Q: What does r²SCAN+U+rVV10 give for Cl6 Cr1 Pb2 (P2_1/c, no. 14)?
A: The atomic volume is 24.4 Å³/atom.

Q: What does r²SCAN+rVV10 give for ordered Sn0.5Ge0.5S (Pm, no. 6)?
A: The atomic volume is 23.3 Å³/atom.

Q: What does rSCAN give for Ag6 Bi1 P1 S6 (R3, no. 146)?
A: The atomic volume is 21.9 Å³/atom.

Task: estimate the r²SCAN+rVV10 result for C24H24CoN6O4 (P-1, no. 2).
Answer: atomic volume 8.7 Å³/atom

Task: estimate the r²SCAN+rVV10 result for Rh1 Te4 Zr1 (Pmn2_1, no. 31).
Answer: atomic volume 27.7 Å³/atom

Q: What does r2SCAN meta-GGA give for Al10 Mg1 O16 (Cm, no. 8)?
A: The atomic volume is 9.3 Å³/atom.

Task: estimate the DFT (PBEsol) result for O3 Sn1 Sr1 (Pm-3m, no. 221) (at 10 GPa).
Answer: atomic volume 12.6 Å³/atom
When O3 Sn1 Sr1 (Pnma) at ambient pressure is measured, the volume is 13.07 Å³/atom (diffraction).

Q: What does r2SCAN meta-GGA give for Cu1 Rh4 Sc3 (R-3m, no. 166)?
A: The atomic volume is 15.4 Å³/atom.

Task: estimate the DFT (PBEsol) result for In1 O4 Sc1 Zn1 (R3m, no. 160) (-1% biaxial strain in the (0001) plane).
Answer: atomic volume 12.4 Å³/atom

Task: estimate the r2SCAN meta-GGA result for Ca1 Fe1 Ho6 Ni8 Sb8 (F-43m, no. 216).
Answer: atomic volume 20.5 Å³/atom

Q: What does r²SCAN+U give for Cu3 F4 H2 O2 (P2_1/c, no. 14)?
A: The atomic volume is 10.0 Å³/atom.
Experimentally, it has a volume of 10.08 Å³/atom (diffraction).

Task: estimate the r2SCAN meta-GGA result for CrB-type YSi.
Answer: atomic volume 21.7 Å³/atom

Q: What does r²SCAN+rVV10 give for Cs3Ag2BaCl9 (P-3m1)?
A: The atomic volume is 30.8 Å³/atom.

Q: What does PET-OMat-S (machine-learned potential) give for Co2 Nb1 Pt1 (Amm2, no. 38)?
A: The atomic volume is 13.5 Å³/atom.

Q: What does DFT-LDA give for Al5 Ir1 La1 (P4/mmm, no. 123)?
A: The atomic volume is 18.7 Å³/atom.

Task: estimate the r²SCAN+rVV10 result for I3 Zr1 (P6_3/mcm, no. 193).
Answer: atomic volume 37.8 Å³/atom
As measured, I3 Zr1 (P63/mcm) has a volume of 37.78 Å³/atom (diffraction).

Task: estimate the r2SCAN meta-GGA result for B2 Fe1 In1 O6 (R-3, no. 148) (remark: not the ground state).
Answer: atomic volume 9.7 Å³/atom

Task: estimate the r2SCAN meta-GGA result for Ba1 In2 Rh2 (I4/mmm, no. 139).
Answer: atomic volume 24.1 Å³/atom

Task: estimate the DFT (PBEsol) result for Si1 Ti3 (P4_2/n, no. 86).
Answer: atomic volume 15.8 Å³/atom

Task: estimate the HSE06 hybrid DFT result for As1 Bi7 O24 Si5 Sn1 (P1, no. 1).
Answer: atomic volume 14.9 Å³/atom

Q: What does r2SCAN meta-GGA give for Ti2VPd (Ama2)?
A: The atomic volume is 15.4 Å³/atom.

Task: estimate the r2SCAN meta-GGA result for Ga1 Re1 Si1 (P4/nmm, no. 129).
Answer: atomic volume 13.6 Å³/atom

Q: What does HSE06 hybrid DFT give for Ag9 Al5 Zn1 (R3, no. 146)?
A: The atomic volume is 18.3 Å³/atom.

Q: What does r2SCAN meta-GGA give for Ga1 Ti2 V1 (P4_2/mmc, no. 131)?
A: The atomic volume is 15.5 Å³/atom.

Q: What does vdW-DF-cx give for Ag1 Ir1 Pt2 (Pmmm, no. 47)?
A: The atomic volume is 15.3 Å³/atom.

Q: What does r2SCAN meta-GGA give for Al2 O7 Si2 (C2/m, no. 12)?
A: The atomic volume is 9.8 Å³/atom.

Task: estimate the r²SCAN+rVV10 result for C12H16N2O3 (P-1, no. 2).
Answer: atomic volume 8.5 Å³/atom

Q: What does r2SCAN meta-GGA give for ScGaAl2N4 (Pmm2) (-1% biaxial strain in the (001) plane)?
A: The atomic volume is 11.5 Å³/atom.

Task: estimate the SevenNet-l3i5 (machine-learned potential) result for Fe1 Mg5 Y3 (P-62m, no. 189) (remark: not the ground state; doubtful: it relaxed to a cell whose proportions differ from the given one's by over 8%).
Answer: atomic volume 24.1 Å³/atom

Task: estimate the r2SCAN meta-GGA result for Ga1 Mg6 Zn1 (Amm2, no. 38).
Answer: atomic volume 20.2 Å³/atom

Task: estimate the r²SCAN+rVV10 result for LiSrN (P42/mmc).
Answer: atomic volume 18.0 Å³/atom

Q: What does HSE06 hybrid DFT give for BaAl2Ga2O7 (P63/m) (at 3 GPa)?
A: The atomic volume is 12.0 Å³/atom.